Laboratory data

CaN6 (Fddd, Z = 8, single crystal, single-crystal X-ray diffraction) was studied experimentally, and its cell volume V equals 744.5 Å³.

Be2SiO4 (phenakite, R-3, hexagonal axes, 126 atoms per cell) was studied experimentally, and its cell volume V equals 1103 Å³.

IrSb3 (skutterudite, Im-3, 32 atoms per cell) was studied experimentally, and its cell volume V equals 791.5 Å³.

As measured, Gd2CuO4 (I4/mmm, 14 atoms per cell, 295 K, X-ray diffraction) is found to have a cell volume V of 179.9 Å³.